r2SCAN predicts that La2ScAu4Al3 in P-4m2, tetragonal has a bulk modulus B of 94 GPa.
PET-OMat-S (machine-learned potential) gives TaCuSi2 in P4/nmm, tetragonal a bulk modulus B of 161 GPa.
RPBE gives zincochromite (zinc chromite) a bulk modulus B of 162 GPa. In the lab, it shows a bulk modulus of 183.1 GPa (spinel).
r2SCAN+rVV10 gives Ba4Pt3O9 in P1, triclinic a bulk modulus B of 106 GPa.
MACE-MPA-0 (machine-learned potential) gives DyZnSi in P-6m2 a bulk modulus B of 90 GPa.
PBEsol predicts that CaMg2CdTe3Se in Immm, orthorhombic has a bulk modulus B of 51 GPa.
r2SCAN+rVV10 gives KSrHgBi in F-43m, cubic a bulk modulus B of 27 GPa.
PET-OMat-S (machine-learned potential) predicts that Cu2CdGeSeS3 in P1, triclinic has a bulk modulus B of 64 GPa.
PBEsol predicts that IrAgCu6 in P4/mmm, tetragonal has a bulk modulus B of 179 GPa.
r2SCAN+rVV10 gives C22H24N2NiO8 in P-1, triclinic a bulk modulus B of 27 GPa.
r2SCAN predicts that MnNi3Si8 in Pm-3m, cubic has a bulk modulus B of 158 GPa.
PBE0 predicts that geversite (platinum diantimonide) has a bulk modulus B of 127 GPa.
r2SCAN+rVV10 predicts that RbKSnSeS2 in P-1 has a bulk modulus B of 18 GPa.
LAK gives HoMnO3 in P63cm a bulk modulus B of 167 GPa.
r2SCAN predicts that MoRh3Al2 in P4/mmm, tetragonal has a bulk modulus B of 241 GPa.
r2SCAN+rVV10 gives Ba2SeF2 in Fddd, orthorhombic a bulk modulus B of 50 GPa.